DFT results

V4GaGe in No. 123 | PBEsol | compression modulus: 183 GPa
Pd3Ni7 in C2/m | EAM (force field) | compression modulus: 150 GPa
BaAuAl2Ge in No. 107 | HSE06 | compression modulus: 67 GPa
NaSc2AsS2 in No. 160 | r²SCAN | compression modulus: 63 GPa
CaCu2O2 in No. 141 | r²SCAN | compression modulus: 92 GPa
Ti2TaAlC2 in No. 194 | r²SCAN | compression modulus: 181 GPa
Mn3Fe9O16 in No. 6 | r2SCAN+U | compression modulus: 174 GPa
PtAgIn4 in No. 123 | r²SCAN | compression modulus: 77 GPa
Sr2RuGa3 in No. 194 | PET-OMAD-S (machine-learned potential) | compression modulus: 52 GPa
cubic Laves phase HfCo2 | r²SCAN | compression modulus: 184 GPa; vs lab value: bulk modulus 167 GPa
BaAlSn in No. 194 | r²SCAN | compression modulus: 40 GPa
MgMnHfS4 in No. 74 | r²SCAN | compression modulus: 72 GPa
ScW4Mo5 in No. 123 | r²SCAN | compression modulus: 231 GPa
Zr5TaN5H2 in No. 160 | r²SCAN | compression modulus: 246 GPa
Sc3Al2N5 in C2/m | PBEsol | compression modulus: 224 GPa
TaBr2F2 in Immm | r2SCAN+rVV10 | compression modulus: 21 GPa
tantalum dioxyfluoride in No. 74 | r²SCAN | compression modulus: 187 GPa; vs lab value: TaO2F (Pm-3m): bulk modulus 36 GPa
MgV6O15 in No. 8 | r2SCAN+U | compression modulus: 76 GPa
Al5P2As2Sb in No. 119 | r²SCAN | compression modulus: 77 GPa
Ni3Sb2Te2 in No. 8 | r²SCAN | compression modulus: 83 GPa
potassium magnesium carbonate in No. 166 | PET-OMAD, Reuss's bound at 300 K, on a structure that the potential relaxed and DFT didn't | compression modulus: 39 GPa; vs lab value: bulk modulus 57 GPa (single crystal, synchrotron single-crystal XRD in a diamond-anvil cell)
YNi3Sn2 in P-62m | r²SCAN | compression modulus: 117 GPa
Rb8Sr6Lu6SnTe7O42 in No. 2 | r²SCAN | compression modulus: 143 GPa
CdP2 in Pna21 | r2SCAN+rVV10 | compression modulus: 65 GPa